Task: estimate the r2SCAN+rVV10 result for GdTeI (Pmmn).
Answer: magnitude of the Gd spin magnetic moment with spin-orbit coupling 6.99 μ_B

Task: estimate the WC result for IrCr (101) (P4/mmm) (8.6-Å-thick slab).
Answer: vacuum work function 5.2 eV

Task: estimate the r2SCAN meta-GGA result for Cl at the P position (site 2 of 7) in Mo5NbTaP7 (P3m1) (1 out of 21).
Answer: substitutional energy 2.3 eV

Task: estimate the r2SCAN meta-GGA result for Al3Ti2Sc (Imma).
Answer: d ln μ/d ln V of the magnetic moment μ 1.66 and bulk modulus 101 GPa

Task: estimate the HSE06 hybrid DFT result for ZnGe3O4 (Pmm2).
Answer: effective mass of electrons 0.58 m₀

Q: What does r2SCAN+SOC give for electrons as charge carriers in AlCdSbS (R3m) (remark: The undoped crystal's own electrons and holes change the coefficient by 10 μV/K or more up to 10¹⁸ per cm³ at 900 K, and the second set's often at heavier doping and lower temperature too. Those values hang on the gap, and on giving electrons and holes the same relaxation time. r2SCAN usually makes a gap too narrow. HSE06 gives these bands a gap of 0.83 eV)?
A: The thermoelectric power (TEP) at 900 K with doping of 1e+18 per cubic centimetre is -227 μV K⁻¹, the thermoelectric power (TEP) at 900 K with doping of 1e+19 per cubic centimetre is -230 μV K⁻¹ and the thermoelectric power (TEP) at 900 K with doping of 1e+20 per cubic centimetre is -89 μV K⁻¹.

Q: What does r2SCAN shifted to the HSE06 gap give for IrBiAs (P21/c)?
A: The refractive index n along [010] at λ = 589 nm is 4.19, the refractive index for 589 nm light polarised at an angle of 44° to the a-axis is 4.78 and the n (λ = 589 nm, E at 20° to c) is 5.01.

Task: estimate the r2SCAN meta-GGA result for Mn2RuPt9 (P4/mmm).
Answer: nearest-neighbour bond length d(Mn–Pt) 2.75 Å, Pt–Pt nearest-neighbor distance 2.77 Å and nearest-neighbour bond length d(Ru–Pt) 2.77 Å

Task: estimate the r2SCAN+rVV10 result for cubic Mo(110)/cubic Cu3NbS4(110) (remark: this method failed a lab check: work of separation).
Answer: work per unit area to separate the interface into two free surfaces 2.34 J/m^2

Q: What does r2SCAN meta-GGA give for anatase (TiO2)?
A: The density is 3.88 g cm⁻³, the energy relative to the most stable decomposition products is -151 meV per atom and the cohesive energy per atom is 6.78 eV/atom.
In the lab, it shows a density of 3830 kg/m³, or 3.83 g/cm³ (anatase) and a cohesive energy of 6.5625 eV per atom (anatase, 0 K).

Q: What does HSE06 hybrid DFT give for a random solid solution of Cu2ZnSi0.625Sn0.375S4 (Pmn21)?
A: The computed band gap Eg is 1.9 eV.

Task: estimate the r2SCAN+U+rVV10 and HSE06 result for VBa2S4 (P21/m).
Answer: low-frequency dielectric constant 12

Task: estimate the r2SCAN+rVV10 with HSE06 band edges result for Al at the Zn position in Zn2CdMgSe4 (I-42m) (optimal growth conditions for forming the defect).
Answer: formation energy for EF in the middle of the band gap -0.35 eV

Task: estimate the r2SCAN+rVV10 result for orthorhombic SrSn(010)/tetragonal MoO2(100).
Answer: work per unit area to separate the interface into two free surfaces 1.56 J/m^2, minimum distance across the interface d_min 2.32 Å and work function of SrSn minus that of MoO2 -3.98 eV

Task: estimate the r2SCAN meta-GGA result for Zr5Hf4Mg (P4/mmm).
Answer: DOS at the Fermi level (SOC included) 1.16 per eV per atom and spin-orbit-corrected cohesive energy E_coh 5.33 eV/atom

Q: What does r2SCAN meta-GGA give for ScHfFeRu (F-43m)?
A: The λ at the reflectance dip is 480 nm and the reflectance at the dip minimum is 45 %.

Task: estimate the r2SCAN meta-GGA result for IrY2O6 (P21/c) (calculated at 600 K).
Answer: 50% thermal conductivity accumulation frequency 51 cm⁻¹ and 90% thermal conductivity accumulation frequency 177 cm⁻¹

Q: What does HSE06 hybrid DFT give for PbKAsCl6 (P312)?
A: The computed smallest direct gap is 3.90 eV, the computed Eg (with SOC) is 3.67 eV and the computed min. direct gap (incl. SOC) is 3.67 eV.

Q: What does r2SCAN+rVV10 give for BiInBa2P (P21/m)?
A: The interband part of Im ε(ω) at a photon energy of 0.5 eV is 2.8, the interband part of Im ε(ω) at a photon energy of 0.75 eV is 4.7, the interband part of Im ε(ω) at a photon energy of 1 eV is 5.4, the interband part of Im ε(ω) at a photon energy of 1.25 eV is 4.0, the interband part of Im ε(ω) at a photon energy of 1.5 eV is 9.0 and the interband part of Im ε(ω) at a photon energy of 2 eV is 7.8.

Q: What does r2SCAN meta-GGA give for Cd2Pd5Y (I4/mmm)?
A: The B0 is 131 GPa.

Q: What does PET-OMAD-S (machine-learned potential) give for Rh3Ru3MoW (Amm2)?
A: The lowest ω_opt(Γ) (< 0 if imaginary) is 103.2 cm⁻¹.

Task: estimate the PBEsol+SOC result for Ga2FeTe4 (P-42m) (ε_[001] = -3.6%, uniaxial) (remark: not the ground state).
Answer: total magnetic moment per atom 0.6 μB/atom

Task: estimate the r2SCAN meta-GGA result for Au8Rh (I4/mmm).
Answer: shear modulus μ 18 GPa and Young's modulus E 51 GPa

Task: estimate the HSE06 hybrid DFT result for a random alloy of HfS1.487O0.513 (P-3m1).
Answer: computed Eg (with SOC) 2.43 eV

Task: estimate the r2SCAN meta-GGA result for Zn4Pd2Ca3 (C2/m).
Answer: shear modulus μ 16.3 GPa, Young's modulus E 44.4 GPa, transverse contraction ratio 0.36, density 5.25 g cm⁻³, bulk modulus 48.9 GPa and universal anisotropic index 1.2

Q: What does r2SCAN meta-GGA give for RhCoHfMg (F-43m)?
A: The interband part of Im ε(ω) at a photon energy of 3 eV is 11 and the interband part of Im ε(ω) at a photon energy of 5 eV is 10.

Q: What does mBEEF give for ZrBaO3 (R-3)?
A: The computed band gap Eg is 5.3 eV.
Experiment gives ZrBaO3 (Pm-3m) a band gap of 5.02 eV (powder, diffuse reflectance).

Task: estimate the HSE06 hybrid DFT result for C on O's site in BiO(IO3) (Pca21) (site 4a at 0.15 0.7 0.23) (remark: further charges may be stable).
Answer: transition level ε(2+/4+) measured from the VBM 1.22 eV, transition level ε(2+/4+) measured down from the CBM 2.32 eV, transition level ε(−/2+) measured from the VBM 2.21 eV, transition level ε(−/2+) measured down from the CBM 1.33 eV, transition level ε(2−/−) measured from the VBM 2.25 eV and transition level ε(2−/−) measured down from the CBM 1.29 eV

Q: What does r2SCAN with HSE06 band edges give for O on Se's site in rock-salt MgSe (Fm-3m) (in the growth that favours it most)?
A: The formation energy for EF in the middle of the band gap is 1.71 eV.

Task: estimate the r2SCAN meta-GGA result for a random alloy of Ta5Si2.25Ge0.75 (I4/mcm).
Answer: alloy formation energy relative to the end members 2.2 meV per atom, regular-solution coefficient of the mixing energy 0.031 eV per shared site, density 13.29 g cm⁻³ and unit-cell volume increase over the Vegard value 0.0 %

Q: What does r2SCAN meta-GGA give for Mg2O2F5 (Cmmm)?
A: The magnitude of CQ(O) is 9.63 MHz and the O NQR frequency ν_NQR (highest line) is 2.87 MHz.

Q: What does r2SCAN+rVV10 give for CeCaNa2Te4 (P2/m)?
A: The average volume per atom is 32 A^3/atom.